crystal	space group	system	functional	remark	result	measured
SrHgBi	P63mc	-	DFT-HSE06	-	volume 33.4 Å³ per atom	-
orthorhombic Li2GeBr4	Fmm2, #42	-	DFT-HSE06	-	calculated band gap 2.23 eV	-
hexagonal-diamond Ge	P63/mmc	+1.5% biaxial strain in the (0001) plane	DFT-PBEsol	-	strain normal to the (0001) plane -0.454 %	-
trigonal zinc perrhenate (ZnRe2O8)	P-3m1, #164	-	DFT-r2SCAN	-	density 5.24 g/cm³; energy above competing phases -107 meV/atom; cohesive energy 5.32 eV/atom	ZnRe2O8 (phase not stated): density 5.46 g/cm³
RaPbBr4	P4/mmm	-	r2SCAN+rVV10	-	net magnetic moment 0.00 μB per atom	-
NaBiF6	R-3	-	r2SCAN+rVV10	-	formation energy -2.37 eV per atom	-
tetragonal bismuth zinc titanate (Bi2ZnTiO6)	I4mm, #107	-	r2SCAN+rVV10	-	formation energy -2.00 eV per atom	-
MoSi2-type Au2Al	I4/mmm	-	DFT-r2SCAN	-	bulk modulus 150 GPa	-
monoclinic NaBi(IO3)4	Cc, #9	-	r2SCAN+rVV10	-	volume 15.3 Å³ per atom	volume 15.65 Å³/atom (273 K, diffraction)
Cs2AgInCl6 double perovskite	Fm-3m	(100) surface	r2SCAN+rVV10	-	surface semilocal ionisation energy 6.08 eV; surface semilocal electron affinity 4.54 eV	-
palladium (Pd)	-	under biaxial strain of +2.25% in the (001) plane	WC	-	calculated band gap 0.00 eV	unstrained Pd (Fm-3m): band gap 0 eV (a metal, no gap)
PdAg2H2	P-3m1	-	DFT-r2SCAN	-	volume 11.2 Å³ per atom	-
Ba2LuSbO6	Fm-3m	gap: HSE06, wavelength: 266, thickness: 500	PBE with spin-orbit coupling, by independent particles and with the shift to HSE06's gap	-	electronic permittivity by independent particles with spin-orbit coupling 3.96	-
C40 vanadium disilicide	P6_222, #180	spin polarisation off	DFT-r2SCAN	-	volume 12.5 Å³ per atom	VSi2 (P6422): volume 12.82 Å³/atom (diffraction)
cubic HfNiGe	F-43m, #216	constrained to the HfNiSn lattice	DFT-PBE	-	largest spin moment on one atom 0.000 μB	-
monoclinic ordered In0.4Al0.6P	Cm, #8	neutral In_Al center (site 1 of 2), 30-atom supercell	HSE06@PBE	-	calculated gap between filled and empty levels 2.263 eV	-
orthorhombic BaZn4As2	Cmmm, #65	spin polarisation off	DFT-r2SCAN	-	formation energy -0.46 eV per atom	-
cubic PtZnSn	F-43m, #216	wavelength: 633, thickness: 10	DFT-PBE	-	chroma C* 23; share of sunlight that a flat surface absorbs 27 %; share of daylight that a film 10 nm thick passes 52 %; width of the hyperbolic range of photon energy 0.00 eV	-
tetragonal RuAl2	I4/mmm, #139	-	DFT-PBEsol	-	volume 13.7 Å³ per atom	-
hexagonal lead telluride (PbTe)	P6_3/mmc, #194	-	DFT-HSE06	-	calculated least direct gap 0.99 eV	PbTe (rocksalt, Fm-3m): smallest direct gap 0.32 eV (300 K)
cadmium telluride (CdTe)	-	under biaxial strain of +2% in the (001) plane	LAK	-	lowest optical phonon at the zone centre (negative if imaginary) 120.3 cm⁻¹	-
YbMg2	P63/mmc	-	DFT-r2SCAN	-	calculated band gap 0.00 eV	-
hexagonal BaPtHg	P6_3/mmc, #194	-	r2SCAN+rVV10	-	shear modulus 14 GPa; Young's modulus 39 GPa	-
HgInGaS4	I-4	-	r2SCAN+rVV10	-	density 5.02 g/cm³; energy above competing phases 29 meV/atom; cohesive energy 3.31 eV/atom	-
nickeline (NiAs)	P63/mmc	at 4 GPa	DFT-PBEsol	without LO-TO splitting	highest zone-center phonon frequency 312 cm⁻¹	-
tetragonal AuGaO2	I4_1/a, #88	-	DFT-HSE06	-	calculated least direct gap 0.85 eV	-
monoclinic Tl2CoF4	C2/m, #12	-	r2SCAN+U	-	calculated least direct gap 3.25 eV	-
orthorhombic CsAuCuCl3	Ama2, #40	[100] axis strained uniaxially by +1.6%	WC	-	calculated band gap 1.23 eV	-
trigonal Ca3Tl2Cd	P-3m1, #164	-	DFT (LDA)	-	calculated band gap 0.00 eV	-
cubic PtCu3	Pm-3m, #221	-	DFT-r2SCAN	-	density 12.81 g/cm³; energy above competing phases -21 meV/atom; cohesive energy 4.50 eV/atom; states at Fermi level 0.39 per eV per atom	-
CsCl-type TiRu	-	under biaxial strain of -0.5% in the (001) plane	DFT-PBEsol	-	calculated band gap 0.00 eV	unstrained TiRu (B2, Pm-3m): band gap 0 eV (a metal, no gap)
ε-ZrH2	I4/mmm	at 16 GPa	DFT-PBEsol	-	resistivity from phonons at 300 K (in the basal plane) 8.842 μΩ cm; resistivity from phonons at 300 K (along c) 8.589 μΩ cm; electron-phonon coupling constant λ 0.160; electrons' mean free path at 300 K 23.14 nm	-